Calculated properties

## rock-salt YbS [Fm3̄m, No. 225]
r2SCANh results
polycrystalline shear modulus G: 50.9 GPa
aggregate Young's modulus: 119 GPa
isotropic Poisson's ratio: 0.173
elastic constant C11: 158 GPa
elastic constant C12: 12.1 GPa
elastic constant C13: 12.1 GPa

## infinite-layer LaNiO₂
RPBE results
polycrystalline shear modulus G: 56.0 GPa
aggregate Young's modulus: 147 GPa
isotropic Poisson's ratio: 0.316
elastic constant C11: 259 GPa
elastic constant C12: 120 GPa
elastic constant C13: 58.3 GPa

## C1 Cs1 N1 S1 [Pnma, No. 62]
SCAN results
polycrystalline shear modulus G: 5.14 GPa
aggregate Young's modulus: 13.8 GPa
isotropic Poisson's ratio: 0.340
elastic constant C11: 20.3 GPa
elastic constant C12: 7.5 GPa
elastic constant C13: 15.2 GPa

## rock-salt RbBr [Fm3̄m, No. 225]
rVV10 results
polycrystalline shear modulus G: 7.36 GPa
aggregate Young's modulus: 19.2 GPa
isotropic Poisson's ratio: 0.302
elastic constant C11: 41.2 GPa
elastic constant C12: 3.6 GPa
elastic constant C13: 3.6 GPa
measured: shear modulus = 6.5 GPa (298 K, Hill average of single-crystal elastic constants, ultrasonic), Young's modulus = 17 GPa (polycrystal, 298 K), Poisson's ratio = 0.298 (rock salt, single crystal, 295 K, Hill average of single-crystal constants, ultrasonic pulse), C11 = 31.4 GPa (NaCl type, single crystal, 298 K), C12 = 5 GPa (cubic, single crystal, 300 K)

## pyrochlore Y2Ti2O7 [Fd-3m]
r2SCAN results
polycrystalline shear modulus G: 110 GPa
aggregate Young's modulus: 280 GPa

## B1 Fe1 O4 Pb1 [Pnma, No. 62]
BLYP results
polycrystalline shear modulus G: 22.9 GPa
aggregate Young's modulus: 57.8 GPa
isotropic Poisson's ratio: 0.264
elastic constant C11: 30.8 GPa
elastic constant C12: 27.0 GPa
elastic constant C13: 41.8 GPa

## cubic Nb₃Sn
AM05 results
polycrystalline shear modulus G: 38.7 GPa
aggregate Young's modulus: 108 GPa
isotropic Poisson's ratio: 0.399
elastic constant C11: 235 GPa
elastic constant C12: 151 GPa
elastic constant C13: 151 GPa
measured: Young's modulus = 130 GPa (A15, polycrystal, 300 K, reacted layer, about 1-2 at.% Cu, slightly Sn-poor, vibrating reed), C11 = 253.8 GPa (A15, single crystal), C12 = 112.4 GPa (single crystal, 300 K, ultrasonic velocity)

## NaCl-type YS
revPBE results
polycrystalline shear modulus G: 41.3 GPa
aggregate Young's modulus: 107 GPa
isotropic Poisson's ratio: 0.300
elastic constant C11: 214 GPa
elastic constant C12: 27.1 GPa
elastic constant C13: 27.1 GPa
measured: shear modulus = 48.88 GPa (single crystal, isotropic average of ultrasonic single-crystal elastic constants), Young's modulus = 125.5 GPa (single crystal, isotropic average of ultrasonic single-crystal elastic constants), Poisson's ratio = 0.284 (single crystal, isotropic average of ultrasonic single-crystal elastic constants), C11 = 250 GPa, C12 = 20 GPa